Simulation summary

When GePRu₂Sc in I4mm is calculated with PET-MAD-S 1.6 (machine-learned potential), the lowest optical-branch frequency at the BZ center (negative for an imaginary mode) is 117.8 cm-1.
We ran r2SCAN on cubic Laves phase Cr₂Nb and found that its E_form is 0.15 eV per atom. When Cr2Nb (Fd-3m) is measured, the formation enthalpy is -8.701 kJ/mol (drop solution calorimetry).
When YZrIr2Ga4 in Amm2 is calculated with r2SCAN, the number of electrons in occupied 4s states per Ga atom is 1.1, the gallium 4s band centre (filled states only, Fermi level at zero) is -7.00 eV, the number of electrons in occupied 4p states per Ga atom is 2.2 and the gallium 4p band centre (filled states only, Fermi level at zero) is -3.30 eV.
When C₂IrTa₄ in Cmcm is calculated with r2SCAN, the E_form is -0.65 eV per atom.
We ran r2SCAN on Cu₂PdPt in Cmmm and found that its elastic tensor component C11 is 262 GPa, its elastic tensor component C12 is 184 GPa, its elastic tensor component C13 is 147 GPa, its elastic tensor component C22 is 205 GPa, its elastic tensor component C23 is 179 GPa and its elastic tensor component C33 is 277 GPa.
When Cd₂MgMnTe₄ in I4̄ is calculated with HSE06, the calculated smallest valence-to-conduction band separation at the same k-point is 2.31 eV.
We ran r²SCAN, for the best-conducting or the mean polarisation on Pr2SbO2 in I4/mmm and found that its ħω_p of the lowest plasmon (most conductive polarisation or polarisation average) is 2.09 eV.
We ran r²SCAN + spin-orbit coupling on syngenite (K₂Ca(SO₄)₂·H₂O) and found that its VB spin splitting is 0.00 meV, its valence-band spin-splitting strength α_v is 0.00 eV Å, its conduction band spin-splitting energy is 0.00 meV and its coefficient α of the linear-in-k spin splitting in the conduction band is 0.00 eV Å.
When Bi₂S₃ in C2/m is calculated with r²SCAN+rVV10, the ratio of bulk to shear moduli (K/G) is 2.59, the longitudinal sound velocity is 3.49 km/s, the shear sound velocity is 1.76 km/s, the average elastic wave velocity v_m is 1.98 km/s, the Debye temperature is 199 K and the minimum lattice thermal conductivity is 0.44 W m-1 K-1. Measurements on Bi2S3 (Pnma) find a longitudinal speed of sound of 2.864 km/s, a transverse speed of sound of 1.6 km/s and a mean speed of sound of 1.781 km/s.
When CMgSc₂Zr in P4/mmm is calculated with r2SCAN, the average net Bader charge per Sc atom is 1.36 e, the average net Bader charge per Mg atom is 0.11 e, the average net Bader charge per Zr atom is -0.32 e and the average net Bader charge per C atom is -2.50 e.
When AgBaF₆ in R3̄m is calculated with r2SCAN (remark: has imaginary modes), the most negative vibrational frequency of the lattice is -345 cm-1.
When BiO₆ScZn₂ in R3 is calculated with r2SCAN, the frequency of the strongest Raman-active phonon is 642 cm-1, the percentage of the total Raman spectral area in the strongest line is 52, the scattering efficiency of the most intense Raman band is 1700 ×10⁻⁹ per cm per sr, the total Raman scattering efficiency is 3200 ×10⁻⁹ per cm per sr and the average high-frequency dielectric constant ε_∞ is 5.04.